Calculated properties

r2SCAN predicts that ScRh2Pt [P4/mmm] has a mean net atomic charge of Sc from Bader analysis of 1.64 e, a mean net atomic charge of Rh from Bader analysis of -0.40 e and a mean net atomic charge of Pt from Bader analysis of -0.84 e.
HSE06 predicts that trirutile-type nickel tantalate has a calculated band gap E_g of 4.4 eV.
r2SCAN predicts that CaRhPd [Imma, No. 74] has a magnetization of 0.046 T and a Fermi-level spin polarization of -17 %.
r2SCAN+rVV10 predicts that NiHf2GeTe5 [R-3m, No. 166] (remark: the magnetic order is undecided) has a site magnetic moment (max.) of 0.16 μ_B, a magnetization of 0.01 T, a magnitude of the spin polarization at the Fermi level of 0.00 % and a magnetic energy difference ΔE = E_other − E_FM (lowest-energy other order) of 0.0 meV per magnetic atom.
r2SCAN+D3(BJ) gives C2Cl4S2 [P2_1/c, No. 14] a lowest optical-branch frequency at the BZ center (negative for an imaginary mode) of 13.23 cm⁻¹.
r2SCAN predicts that Y3Pd12Sb [P4/mmm, No. 123] has a mean imaginary dielectric constant ε₂ due to interband transitions at wavelengths of 800 to 2500 nm of 27.
r2SCAN+rVV10 gives Tl2ScInBr6 [R-3, No. 148] a thallium electric field gradient (V_zz) of 4.01 ×10²¹ V/m², an electric field gradient asymmetry η at the thallium nucleus of 0.00, a scandium electric field gradient (V_zz) of 0.23 ×10²¹ V/m², an electric field gradient asymmetry η at the scandium nucleus of 0.00, a Sc quadrupolar coupling constant C_Q (absolute value) of 1.21 MHz and a highest pure quadrupole resonance frequency of scandium of 0.260 MHz.
r2SCAN+rVV10 predicts that LiSb2Se4 [Fd-3m] has a calculated density of 5.09 g/cc, an E_compound − E_competing phases of 57 meV atom⁻¹, a cohesive energy per atom of 3.03 eV atom⁻¹ and a N(E_F) of 0.75 per eV per atom.
PBEsol predicts that Ca4PbTe5 [I4/mmm] has a bulk modulus K of 42 GPa.
r2SCAN predicts that VCo2Ir [P4/mmm] has a calculated density of 12.5 g/cc.
r2SCAN+D4 gives titanium(III) oxychloride [Pmmn, No. 59] a calculated band gap E_g of 0.3 eV. Experimentally, it has a band gap of 2.0 eV (orthorhombic FeOCl type, optical spectroscopy).
r2SCAN+SOC predicts that La(SeO3)F [P-1, No. 2] has a valence-band spin splitting of 0.00 meV, a linear spin-splitting coefficient for holes of 0.00 eV Å, a magnitude of the conduction-band spin splitting of 0.00 meV and a SOC-induced spin-splitting parameter α (conduction band) of 0.00 eV Å.
r2SCANh predicts that gamma-silicon nitride (on the r2SCAN structure) has a calculated band gap E_g of 4.8 eV. As measured, it has a band gap of 4.8 eV (c (cubic)).
r2SCAN predicts that lithium triniobate [P2_1/c, No. 14] has a κ_L along the highest-κ direction at 300 K (r2SCAN, BTE) of 3.43 W/(m K).
r2SCAN with HSE06 band edges gives V_Se in Cu2Al2TeSe3 [C2, No. 5] (site 4c at 0.25 0.26 0.75) (remark: further charges may be stable) a 300 K emission peak width (FWHM) for capture of a VBM hole by the -1 charge state of 0.24 eV.
PET-OMAD-S+D3(BJ) (machine-learned potential) predicts that Al5PSb4 [R3m, No. 160] (remark: without LO-TO splitting) has a maximum zone-center phonon frequency (no LO-TO splitting) of 424 cm⁻¹.
r2SCAN predicts that Ce2Rh6P [Fm-3m, No. 225] has a spectral reflectance R(λ) at 450 nm of 56 %, a spectral reflectance R(λ) at 550 nm of 56 %, a spectral reflectance R(λ) at 633 nm of 49 % and a spectral reflectance R(λ) at 650 nm of 49 %.
SCAN gives CaSrSeTe [R3m, No. 160] a calculated band gap E_g of 2.1 eV.
r2SCAN predicts that Sc8PtGa2 [C2/m, No. 12] (remark: metallic, and in good metals electrons carry most of the heat) has a K/μ of 2.15, a P-wave velocity V_P of 4.92 km/s, a sound velocity v_T (shear mode) of 2.64 km/s, a Debye sound velocity v_D of 2.95 km/s, a T_D of 315 K and a κ_min of 0.73 W/(m K).
r2SCAN with HSE06 band edges predicts that O_i in pseudowollastonite-type strontium metasilicate (in the growth that favours it most) has a defect formation energy at mid-gap of 2.19 eV.
r2SCAN predicts that CaCu2GaF8 [C2/m, No. 12] has a magnetic moment on the copper atom of 0.43 μ_B.
r2SCAN+rVV10 predicts that non-crystalline Sn0.38Ga0.32In0.3O1.69 (remark: a learned potential made the glass) has a high-frequency dielectric constant ε_∞ of 4.15 and a static permittivity ε_s of 14.6.
r2SCAN+rVV10 gives Ba2SiSe4 [P2_1/c, No. 14] a conduction-band density-of-states effective mass of 0.88 m0, an effective conduction band density of states (300 K) of 2.1e+19 per cm³, a CB1–CB2 separation of 0.00 eV, a hole effective mass m_h* of 1.3 m0, a m_h* (DOS) of 3.1 m0 and a valence-band effective DOS at 300 K of 1.3e+20 per cm³.
r2SCAN+rVV10 gives CuTeSeCl [P2_1/c, No. 14] a pressure derivative of the band gap of -30.0 meV/GPa, a calculated band gap volume deformation potential of 0.63 eV, a calculated V(∂E_g^dir/∂V) of 0.20 eV and a bulk modulus −V(∂P/∂V) of 20.9 GPa.
PBEsol+SOC gives Sb2Te [Cmcm] a Tc with μ* = 0.10 of 5.4 K and a Tc with μ* = 0.16 of 3.3 K.
r2SCAN predicts that Ni9PdAl2 [P4/mmm] has a shortest Ni–Al bond length of 2.49 Å, a Ni–Ni nearest-neighbor distance of 2.49 Å and a shortest Ni–Pd bond length of 2.52 Å.
r2SCAN with HSE06 band edges predicts that Li_Sr in SrCaNF [R3m, No. 160] (remark: further charges may be stable) has a zero-phonon line for electron capture in charge state 0 of 2.06 eV, a lattice relaxation energy for electron capture by the 0 charge state of 0.60 eV, a mean phonon energy E_ph for capture of an electron by the 0 charge state of 45 meV, a HR factor S, lower limit (e⁻ capture, charge state 0) of 13.3, a classical NMP barrier (e⁻ capture, initial charge state 0) of 0.88 eV and an emission peak energy for radiative electron capture in charge state 0 of 1.46 eV.
an estimate of Ce³⁺'s light (r2SCAN+U ΔSCF and a learned potential's force constants) predicts that LiBaMgGaSiN4 [I4_1/a, No. 88] has an estimated Stokes shift of the Ce³⁺ emission of 0.22 eV and an estimated bandwidth of each component of the Ce³⁺ emission doublet at 300 K of 190 meV.
r2SCAN gives Cu4NiS4 [I-42m, No. 121] a shortest Ni–S bond length of 2.26 Å and a shortest Cu–S bond length of 2.28 Å.
r2SCAN+rVV10 predicts that cubic ScPtSb(100) covered by hexagonal BeO(11-20), coincidence cell 2 has a W_sep of 0.610 J/m2, a shortest interatomic distance across the interface of 2.39 Å and an interfacial dipole of -0.711 eV.
r2SCAN gives cubic Laves phase HoAl2 (remark: not the ground state) a ΔE_f of -0.6 eV atom⁻¹.
r2SCAN predicts that K2Li2HfS4 [C2/m] has a shortest Li–S bond length of 2.34 Å, a shortest Hf–S bond length of 2.56 Å and a shortest K–S bond length of 3.23 Å.